First-principles data

r²SCAN predicts that MgPt (space group P4/mmm) has a V/N of 15.5 Å^3/atom.

DFT-LDA gives K2CaCl4 (space group C2/m) (+1% biaxial strain in the (010) plane) a V/N of 26.1 Å^3/atom.

r2SCAN+U gives NaCr₂MoF₈ (space group C2/m) a V/N of 13.5 Å^3/atom.

r²SCAN predicts that Zr₃Co₂In₃ (space group P6̄2m) has a V/N of 18.8 Å^3/atom.

In the lab, ZnTe (F-43m) shows a volume of 28.08 Å³/atom (diffraction). r2SCAN+rVV10 predicts that zinc telluride (space group P6₃mc) has a V/N of 28.1 Å^3/atom.

GGA-PBEsol predicts that BaSrHfS4 (space group P21/m) has a V/N of 27.8 Å^3/atom.

WC gives Zn₃HgS₄ (space group P4̄3m) a V/N of 20.7 Å^3/atom.

Experimentally, C34H16 (P21/c) has a volume of 9.23 Å³/atom (100 K, diffraction). HSE06+D3 predicts that C₃₄H₁₆ (space group P2₁/c) has a V/N of 9.3 Å^3/atom.

r2SCAN+U predicts that NiV2O4(SeO3)2 (space group P-1) has a V/N of 12.0 Å^3/atom.

r²SCAN predicts that Li₆OTe₂ (space group P3̄m1) has a V/N of 16.4 Å^3/atom.

r²SCAN gives B₅P₃Sb₂ (space group R3m) (biaxially strained by +2% in the (0001) plane) a V/N of 14.7 Å^3/atom.

r²SCAN predicts that Ta₆Nb₃Mo (space group P2₁/m) has a V/N of 17.8 Å^3/atom.